Computed values

Formula; Space group; System; Functional; Remark; Result; lab value
hexagonal Zr2N2Te; P63/mmc; -; revTPSS; -; density of states within about 0.2 eV of the Fermi level 0.114 states/eV per atom; -
monoclinic indium gallium phosphide In5GaP6; C2; In_P^0 (site 1 of 3), 36-atom host supercell; DD-RSH-CAM; doubtful; "calculated widest gap near the Fermi level 0.410 eV; calculated gap between filled and empty levels 0.410 eV"; -
rhombohedral Ag3SeO3F3; R3; hole carriers; r²SCAN with spin–orbit coupling; "The undoped crystal's own electrons and holes change the coefficient by 10 μV/K or more up to 10²¹ per cm³ at 300 K, up to 10²¹ at 600 K and up to 10²¹ at 900 K, and the second set's often at heavier doping and lower temperature too. Those values, of which some even have their sign reversed, hang on the overlap, and on giving electrons and holes the same relaxation time. r2SCAN can close a real gap. HSE06 gives these bands a gap of 0.95 eV; The holes are so heavy that they may hop rather than move in bands, which the calculation assumes"; "Seebeck coefficient at 900 K (doping 1e+18 per cm³) -72 μV/K; Seebeck coefficient at 900 K (doping 1e+19 per cm³) -72 μV/K; Seebeck coefficient at 900 K (doping 1e+20 per cm³) -70 μV/K; Seebeck coefficient at 900 K (doping 1e+21 per cm³) -37 μV/K"; -
monoclinic iridium silicide Ir4Si5; P21/m; -; r2SCAN meta-GGA; -; "highest mode slope 2.4 cm-1/GPa; highest mode Gruneisen parameter 1.07; least Gruneisen parameter of modes from 50 cm-1 1.07; bulk modulus 218 GPa"; -
Ag2WSe4; I-42m; -; r2SCAN meta-GGA; -; "refractive indices for light polarised (across c) 2.684; refractive indices for light polarised (along c) 2.524"; -
rhombohedral titanium yttrium sulfide Ti2YS; R3m; -; r2SCAN meta-GGA; -; lowest optical phonon at the zone centre (negative if imaginary) 66.60 cm⁻¹; -
monoclinic indium gallium aluminum phosphide In2GaAl3P6; Pm; Ge_In (site 2 of 2), substitution level 1/4; HSE06 hybrid DFT; doubtful: it includes the strain energy of another functional's geometry; substitution energy 1.44 eV; -
monoclinic intermetallic YMg3Co; P21/m; -; r2SCAN meta-GGA; -; "field gradient Vzz (Y) 5.42 ×10²¹ V/m²; field gradient's asymmetry (Y) 0.60; field gradient Vzz (Co) -2.88 ×10²¹ V/m²; field gradient's asymmetry (Co) 0.87; quadrupole coupling size (Co) 29.3 MHz; highest NQR line (Co) 5.76 MHz"; -
PdPt3Ag2S6; C2/m; -; r2SCAN meta-GGA; doubtful; electron effective mass 0.26 m_e; -
Ba8Mn8O23; Amm2; -; r²SCAN+U; -; "electron density of states mass 15 m_e; effective density of conduction states at 300 K 1.4e+21 per cm³; distance to the next conduction band of its spin 0.00 eV; hole mass 19 m_e; hole density of states mass 9.5 m_e; effective density of valence states at 300 K 7.4e+20 per cm³"; -
tetragonal MgGe2Se5; I-42d; -; r²SCAN+rVV10; -; formation energy -0.57 eV/atom; -
orthorhombic KRb3Cl4F4; Amm2; +5.4% shear, axes [001] and [100]; DFT (PBEsol); -; lowest optical phonon at the zone centre (negative if imaginary) 48.07 cm⁻¹; -
(1 0 1) tetragonal titanium nickel antimonide Ti3Ni4Sb4 surface; I-42m; top layer half a plane of Sb, then Ni, from the bulk band edges; r2SCAN meta-GGA; -; surface electron affinity 3.97 eV; -
SrRuSbO6; P312; -; r2SCAN meta-GGA; -; bulk modulus 103 GPa; -
Sr2MnGe2O7 melilite; -; -; HSE06 hybrid DFT; -; sizes of the largest moments within atomic spheres (Mn) 4.05 μB; ordered moment = 3.99 μB (for Mn, 2.5 K, neutron powder diffraction)
orthorhombic cadmium zinc selenide Cd2ZnSe3; Imm2; -; HSE06+D3; -; calculated band gap 1.78 eV; Cd2ZnSe3 (alloy, P63mc): band gap = 1.99 eV (295 K, photoluminescence)
(0 1 0) orthorhombic Sc2HfNiCu2Al3 surface; Amm2; 17.9 Å thick; r²SCAN+rVV10; -; work function 3.68 eV; -
tetragonal AgAlSi2As4; I-4; -; HSE06 hybrid DFT; -; calculated least direct gap 1.45 eV; -
tetragonal intermetallic HfTiZnGa; I-4m2; -; r2SCAN meta-GGA; -; "states at the Fermi level per eV per atom of its element (Hf 5d) 0.91; states at the Fermi level per eV per atom of its element (Ti 3d) 1.02; states at the Fermi level per eV per atom of its element (Zn 3d) 0.016; states at the Fermi level per eV per atom of its element (Ga 4s) 0.008; states at the Fermi level per eV per atom of its element (Ga 4p) 0.21"; -
monoclinic LiLaP4O12; C2/c; -; HSE06 hybrid DFT; -; "calculated least direct gap 8.13 eV; calculated band gap with spin-orbit coupling 8.06 eV"; -
Ba8RhAu2In; P2/m; -; r2SCAN meta-GGA; -; "field gradient Vzz (Rh) -2.28 ×10²¹ V/m²; field gradient Vzz (In) 11.0 ×10²¹ V/m²; field gradient's asymmetry (In) 0.88; quadrupole coupling size (In) 205 MHz; highest NQR line (In) 31.9 MHz"; -
tetragonal HfSi5N8; I-4; -; DFT-LDA; -; calculated band gap 3.36 eV; -
RbAs4O6F; P6/mmm; -; r²SCAN+rVV10; -; "energy above hull 62 meV/atom; cohesive energy 4.09 eV/atom; density 3.96 g/cm³"; -
non-crystalline Hf0.67Zr0.2Si0.13O2; -; -; r2SCAN meta-GGA; a learned potential made the glass; static dielectric constant 17.079; -